{"formula": "TlV2AgO6 (C2/c, 40 atoms per cell, diffraction)", "source": "measured", "unit cell volume [Å³]": 625}
{"formula": "GdTiO3 (Pnma, 20 atoms per cell, 290 K, X-ray diffraction)", "source": "measured", "unit cell volume [Å³]": 236}
{"formula": "Fe2CuGe2 (Pmma, 10 atoms per cell, diffraction)", "source": "measured", "unit cell volume [Å³]": 134}
{"formula": "C6H4O5N3Cl (P21/c, Z = 4, 293 K, diffraction)", "source": "measured", "unit cell volume [Å³]": 912}